Simulation summary

ilmenite-type LiNbO3 (R-3), +3% shear strain between [1-100] and [11-20]; HSE06+BSE; lowest direct exciton binding energy: 0.949 eV; optical gap (lowest bright exciton): 4.599 eV; refractive index at 589 nm including excitonic effects: 2.198 [expt.: unstrained LiNbO3 (R3c): refractive index = 2.286 (single crystal, n0)]
Y₂TaNbO₈ (P2); HSE06+BSE; lowest direct exciton binding energy: 1.317 eV; optical gap (lowest bright exciton): 4.699 eV; reflectivity at 589 nm: 13.54 %; n(589 nm): 2.165
cadmium metaborate (CdB₂O₄) (I4/m), lattice parameters set to MgB₂O₄ values; HSE06+BSE; lowest direct exciton binding energy: 0.616 eV; optical gap (lowest bright exciton): 4.958 eV; refractive index at 589 nm including excitonic effects: 1.862
sulfur dioxide (SO₂) (Ama2); HSE06+BSE; lowest direct exciton binding energy: 2.181 eV; optical gap (lowest bright exciton): 4.134 eV; refractive index at 589 nm including excitonic effects: 1.919 [expt.: SO2 (Aea2): refractive index = 1.48 (film, at 670 nm, 85 K, two-angle laser interferometry)]
C₅H₁₃Cl₃N₂Zn (P2₁); HSE06+BSE; lowest direct exciton binding energy: 1.618 eV; optical gap (lowest bright exciton): 5.079 eV; refractive index at 589 nm including excitonic effects: 1.722
ZnHfF6 (R-3), on the lattice of ZnTiF6; HSE06+BSE; lowest direct exciton binding energy: 2.641 eV; optical gap (lowest bright exciton): 7.489 eV; refractive index at 589 nm including excitonic effects: 1.593
NaLi₃Nb₄O₁₂ (Im3̄m); HSE06+BSE; lowest direct exciton binding energy: 0.394 eV; refractive index at 589 nm including excitonic effects: 2.459
GaSF (P3m1), isolated sheet, 2-layer; HSE06+BSE; lowest direct exciton binding energy: 0.554 eV
LiLuS2 (R-3m), -4.5% biaxial strain in the (0001) plane; HSE06+BSE (remark: doubtful); lowest direct exciton binding energy: 0.423 eV; optical gap (lowest bright exciton): 3.304 eV; refractive index at 589 nm including excitonic effects: 2.741
BaCaAl₄O₈ (Pm), biaxially strained by -1.5% in the (100) plane; HSE06+BSE; lowest direct exciton binding energy: 0.826 eV; optical gap (lowest bright exciton): 5.427 eV; reflectivity at 589 nm: 9.475 %; n(589 nm): 1.889
SrPbMo₂O₈ (I4̄), uniaxial strain ∥ [001]: -0.8%; HSE06+BSE (remark: doubtful: the k-points may have missed a band edge, or a crossing of bands); lowest direct exciton binding energy: 1.135 eV
trifluoroiodomethane (CIF₃) (Cmc2₁), biaxially strained by +1.5% in the (010) plane; HSE06+BSE; lowest direct exciton binding energy: 2.543 eV; optical gap (lowest bright exciton): 3.788 eV
NaLiSnF₆ (P312), lattice parameters set to NaLiTiF₆ values; G0W0+BSE; lowest direct exciton binding energy: 2.537 eV; optical gap (lowest bright exciton): 7.756 eV; refractive index at 589 nm including excitonic effects: 1.440
AsF4 (P1), at 4.5 GPa; G0W0+BSE; lowest direct exciton binding energy: 2.843 eV; optical gap (lowest bright exciton): 6.280 eV; refractive index at 589 nm including excitonic effects: 1.610
lanthanum niobate (LaNbO₄) (Cmc2₁); HSE06+BSE (remark: doubtful); lowest direct exciton binding energy: 0.658 eV; optical gap (lowest bright exciton): 4.143 eV; refractive index at 589 nm including excitonic effects: 2.263 [expt.: LaNbO4 (fergusonite, C2/c): refractive index = 2.077 (single crystal, least principal value)]
KNaTiF₆ (P312), +3% biaxial strain in (101̄0), no Poisson relaxation; G0W0+BSE; lowest direct exciton binding energy: 4.334 eV; optical gap (lowest bright exciton): 6.685 eV; refractive index at 589 nm including excitonic effects: 1.411
KAuSe₂O₈ (P1̄); HSE06+BSE; lowest direct exciton binding energy: 2.653 eV; optical gap (lowest bright exciton): 2.727 eV
KInMo₂O₈ (P3̄m1); HSE06+BSE; lowest direct exciton binding energy: 2.419 eV; optical gap (lowest bright exciton): 4.024 eV; refractive index at 589 nm including excitonic effects: 1.827
Tl₂SeSO₅ (P1); G0W0+BSE; lowest direct exciton binding energy: 1.128 eV; optical gap (lowest bright exciton): 4.469 eV; refractive index at 589 nm including excitonic effects: 1.962
KLi2BN2 (I4/mmm); HSE06+BSE; lowest direct exciton binding energy: 0.938 eV; refractive index at 589 nm including excitonic effects: 1.964
ZrSeHBr (R3m); G0W0+BSE; lowest direct exciton binding energy: 0.287 eV; optical gap (lowest bright exciton): 2.901 eV; refractive index at 589 nm including excitonic effects: 2.985
Ag₂PbCdCl₆ (R3); HSE06+BSE; lowest direct exciton binding energy: 0.767 eV; refractive index at 589 nm including excitonic effects: 2.152
CsRbSe (F4̄3m); HSE06+BSE; lowest direct exciton binding energy: 0.578 eV; optical gap (lowest bright exciton): 2.479 eV
indium(III) chloride (InCl₃) (C2/m); HSE06+BSE; lowest direct exciton binding energy: 1.312 eV; optical gap (lowest bright exciton): 3.907 eV; refractive index at 589 nm including excitonic effects: 1.921